DFT results

Compound	Symmetry	Case	experimental value	Functional	Remark	Result
Hg0.1875Zn0.8125Se/ZnS0.125Se0.75Te0.125 heterojunction grown on ZnSe(001)	-	-	-	HSE06 + SOC	-	electron barrier from the first layer into the second 0.483 eV; hole barrier from the first layer into the second -0.0340 eV; calculated first layer's gap 1.66 eV; calculated second layer's gap 2.11 eV
B1 MgO (100) with a B2 TmTl (100) overlayer	-	-	-	r2SCAN+rVV10	this method failed a lab check: work of separation	work of separation 1.05 J/m²
WVS3Se	P3m1	+1.5% biaxial strain in the (0001) plane	-	r2SCAN+D3(BJ)	without LO-TO splitting	highest zone-center phonon 428 cm-1
Li3Y3ZrO8 (lithium yttrium zirconium oxide)	C222	-	-	r2SCAN	-	hole mass (along c) 2.3 m_e; hole mass (along a) 3.3 m_e; hole mass (along b) 7.3 m_e
Hg3NCl3	Pm	-	-	SOGGA	doubtful	hole mass (harmonic mean over directions) 1.192 m_e
IrPd5Ni6	Pmm2	-	-	MACE-MPA-0 (machine-learned potential)	-	lowest optical phonon at the zone centre (negative if imaginary) 39.05 cm⁻¹
C5H12BrNO	P2_1/m	-	-	r2SCAN+rVV10	-	mean Bader charge (C) 0.34 e; mean Bader charge (H) 0.10 e; mean Bader charge (O) -1.11 e; mean Bader charge (N) -1.09 e; mean Bader charge (Br) -0.75 e
NiIr3O6	P2/m	-	-	r2SCAN	-	magnetic moment 0.16 μB/atom
MgAgSb	I-4c2	-	band gap 0.16 eV (estimate from experiment)	HSE06	-	calculated least direct gap 0.75 eV; calculated band gap with spin-orbit coupling 0.28 eV; calculated least direct gap with spin-orbit coupling 0.63 eV
Sr-Pd-Cu compound Sr2PdCu2	C2/m	-	-	r2SCAN	-	unscreened plasma energy of free electrons 3.40 eV; least unscreened plasma energy over polarisations 2.96 eV; lowest plasmon 6.90 eV; plasmonic quality −ε1/ε2 at 633 nm 0.19; sunlight absorbed by an opaque piece 45 %; daylight through a 10 nm film 40 %
Rb3K3OTe2	Fmm2	-	-	r2SCAN	-	mean distance from K to its nearest neighbour 2.507 Å
U-Rh-Al compound URhAl	P-62m	+2.25% uniaxial strain along [0001]	unstrained URhAl (P-62m): volume 18.79 Å³/atom (diffraction)	PET-OMat-S (machine-learned potential)	-	volume 18.7 Å³/atom
ScZrSi (scandium zirconium silicide)	P4/nmm	neutral missing Si atom, 24-atom cell, from the pure elements	-	vdW-DF3-opt1	-	formation energy 3.24 eV
Y4ZnSe3	Pm-3m	-	-	r2SCAN	-	reflectance (450 nm) 31 %; reflectance (550 nm) 26 %; reflectance (633 nm) 38 %; reflectance (650 nm) 40 %
NiCl6F2	C2/m	-	-	r2SCAN+U+rVV10	-	magnetisation 0.12 T; spin polarisation at Fermi level 31 %
rock-salt indium monoselenide	Fm-3m	+3% uniaxial strain along [001]	-	PBEsol	-	lowest optical phonon at the zone centre (negative if imaginary) 54.19 cm⁻¹